First-principles data

NaGeNbO5 (P21/c, #14) / r²SCAN / conduction-band Fröhlich electron–phonon coupling constant: 3.27 / stabilisation energy of the electron polaron: 259 meV / polaron mass for electrons: 2.9 mₑ / hole Fröhlich coupling constant: 5.53 / mean polar LO phonon energy: 76 meV
Ga2CrVO6 (R3, #146) / r2SCAN+U / 3d orbital population per V atom (occupied states): 3.1 / mean energy of the filled vanadium 3d states measured from the valence band edge: -2.19 eV / 2p orbital population per O atom (occupied states): 5.0 / mean energy of the filled oxygen 2p states measured from the valence band edge: -4.21 eV
Sr2RhZn3Sn4 (P-4m2) / r²SCAN / reflectance trough wavelength: 630 nm / minimum reflectance of the dip: 51 %
stannite Cu2CdGeSe4 / r²SCAN / C11: 86.6 GPa / C12: 55.9 GPa / C13: 53.4 GPa / C33: 79.6 GPa / C44: 34.5 GPa / C66: 36.2 GPa
La4Se7S (P1, #1) / r2SCAN+rVV10 / 5d orbital population per La atom (occupied states): 1.8 / 4f orbital population per La atom (occupied states): 0.2 / mean energy of the filled lanthanum 4f states measured from the valence band edge: -2.07 eV / 4p orbital population per Se atom (occupied states): 4.4 / mean energy of the filled selenium 4p states measured from the valence band edge: -2.90 eV / 3p orbital population per S atom (occupied states): 4.7
Ca2AgAu2Zn (Ibam, #72) / r²SCAN / bandwidth of hyperbolic dispersion: 0.00 eV / absorptive part ε_2 of the interband dielectric function averaged from 800 to 2500 nm: 28
Ho2Ni12P7 (P-6, #174) / r²SCAN / L* (CIELAB colour): 73 / CIE a*: 1 / CIELAB b*: 6 / CIELAB chroma: 6
GeS (P21/m, #11), F on the S site (F_S) / DD-RSH-CAM (remark: The perfect crystal gains by a distortion that a defect or a carrier set off in another calculation, so it is probably unstable at 0 K, and these numbers are for the undistorted form) / (+1/0) donor level above the valence band: 0.39 eV / (+1/0) donor level below the conduction band: 0.00 eV
Cmcm Ta3N5(110) on P63mc GaN(11-20) / r2SCAN+rVV10 with HSE06 band edges / hole barrier from Ta3N5 into GaN: -0.14 eV / electron barrier from GaN into Ta3N5: -1.10 eV
amorphous Sr0.7Sc0.3O1.15 on 4H-SiC / r2SCAN with hybrid band edges (remark: a learned potential made the glass; this method failed a lab check: barrier for electrons) / ΔE_c (Sr0.7Sc0.3O1.15 relative to 4H-SiC): -0.223 eV
Zn4Se3S (P-43m, #215), holes / HSE06 with spin–orbit coupling / Seebeck coefficient S at T = 900 K and doping concentration 1e+18 cm⁻³: 678 μV/K / Seebeck coefficient S at T = 900 K and doping concentration 1e+19 cm⁻³: 480 μV/K / Seebeck coefficient S at T = 900 K and doping concentration 1e+20 cm⁻³: 288 μV/K / Seebeck coefficient S at T = 900 K and doping concentration 1e+21 cm⁻³: 135 μV/K
TiNbMo4 (F-43m, #216) / HSE06 / softest optical mode frequency at q = 0 (negative if unstable): 168.9 1/cm
Ba2GdCl7 (P21/c, #14), 300 K / r2SCAN+rVV10 / phononic part of the thermal conductivity for heat flow along the crystallographic a axis: 0.65 W/(m·K) / lattice thermal conductivity along the b axis: 0.60 W/(m·K) / c-axis lattice thermal conductivity: 0.71 W/(m·K)
LaRhGa (P4/nmm, #129) / r²SCAN / ⟨q_Bader⟩(La): 1.30 e / ⟨q_Bader⟩(Rh): -0.91 e / ⟨q_Bader⟩(Ga): -0.39 e
ZnMnGa4S8 (C2) / HSE06 / high-frequency relative permittivity: 5.21 / index of refraction (n): 2.28 / optical birefringence: 0.018 / electronic zero-frequency reflectivity R(0): 0.153 / electronic polarizability: 41.8 Å³ per formula unit
Zn3Ni2Al3S8 (P-4, #81) / r²SCAN (remark: the magnetic order is undecided) / magnetic moment per atom: 0.06 μB per atom
Ba3Te2O9 (P63/mmc, #194), interstitial H atom (H_i) / r2SCAN with HSE06 band edges / (+1/-1) transition level above the valence band: 3.25 eV / (+1/-1) transition level below the conduction band: 1.24 eV
cubic Ir3Ge7(100)/β-Mo2N(001) junction / r2SCAN+rVV10 / ideal work of separation (W_sep): 2.76 J m⁻² / shortest interatomic distance across the interface: 2.60 Å
Ag2ScGaS4 (I-4), at 300 K / r²SCAN / lattice thermal conductivity along the a axis within a single 100 nm grain: 0.57 W/(m·K) / b-axis lattice thermal conductivity of a single 100 nm grain: 0.57 W/(m·K) / lattice thermal conductivity κ_L of an individual 100 nm crystallite along the c axis: 0.50 W/(m·K)
NiTa2O6 (Cmmm) / r²SCAN (remark: not the ground state) / volume: 11.4 A^3/atom [lab value: NiTa2O6 (P42/mnm): volume = 11.33 Å³/atom (diffraction)]
Sr3InRhO6 (R-3c, #167) / r²SCAN / energy above hull (E_hull): 0.0 meV/atom / cohesion energy: 5.13 eV atom⁻¹ / density: 6.26 g/cm^3
RbLiMoO4 (Cc, #9) / r²SCAN / volume: 18.4 A^3/atom
Sc5RuIn2 (Pbam, #55) / r²SCAN / absorptive part of the interband relative permittivity at 3 eV: 14 / absorptive part of the interband relative permittivity at 5 eV: 7.8
wurtzite-kesterite Cu2ZnSiS4 / Boltzmann equation in r2SCAN / relative coherence contribution to the lattice thermal conductivity at 300 K (BTE, r2SCAN): 2.00 % / anisotropy factor κ_lat(max)/κ_lat(min) at T = 300 K from the BTE with the r2SCAN meta-GGA: 1.18 / r2SCAN BTE phonon thermal conductivity κ_ph in the direction of poorest heat conduction at 300 K: 5.69 W/(m·K) / r2SCAN BTE mode-averaged phonon linewidth normalized by frequency at 300 K: 2.60 % / orientationally averaged κ_lat at 300 K from r2SCAN: 6.09 W/(m·K)
InBiSe (P21/m, #11) / r2SCAN+rVV10 / hole eff. mass (directional harmonic avg.): 0.425 mₑ
MgGeTeO6 (P-31c), Ge on Te's site / r2SCAN with HSE06 band edges (remark: further charges may be stable) / ZPL (e⁻ capture at q = -1): 1.98 eV / lattice relaxation energy for electron capture by the -1 charge state: 1.19 eV / mean energy of the phonons coupled to electron capture by a center of charge -1: 61 meV / Huang–Rhys factor (lower bound) for electron capture in the -1 charge state: 19.6 / classical ΔE_b for nonradiative electron capture at charge -1: 0.13 eV / luminescence band maximum for radiative capture of an electron by the defect with charge -1: 0.79 eV
Li2Mg2US6 (C2/m) / r²SCAN / minimum uranium–sulfur bond distance d_min: 2.54 Å / minimum magnesium–sulfur bond distance d_min: 2.58 Å / minimum lithium–sulfur bond distance d_min: 2.63 Å
TaMoS3Te (P3m1, #156), -1% isotropic strain within the (0001) plane / LDA / near-Fermi-level density of states (DOS, window half-width ≈ 0.2 eV): 0.841 states/eV per atom / maximum local spin moment: 0.000 μB
AuTeSe (P2/c, #13) / r2SCAN+rVV10 / absorptive part of the interband relative permittivity at 3 eV: 9.3 / absorptive part of the interband relative permittivity at 5 eV: 6.1
Mg4CdZnS6 (P2/m), at 2 GPa / optB88-vdW / theoretical minimum vertical band gap: 1.668 eV
CdPbC4N4S4 (C2, #5) / SevenNet-l3i5 (machine-learned potential) / softest optical mode frequency at q = 0 (negative if unstable): 35.77 1/cm
Cu2O(AsO4) (Pc) / r²SCAN / C44: 31.7 GPa / C55: 38.1 GPa / C66: 38.0 GPa / C15: -1.3 GPa / C25: 1.8 GPa / C35: 2.2 GPa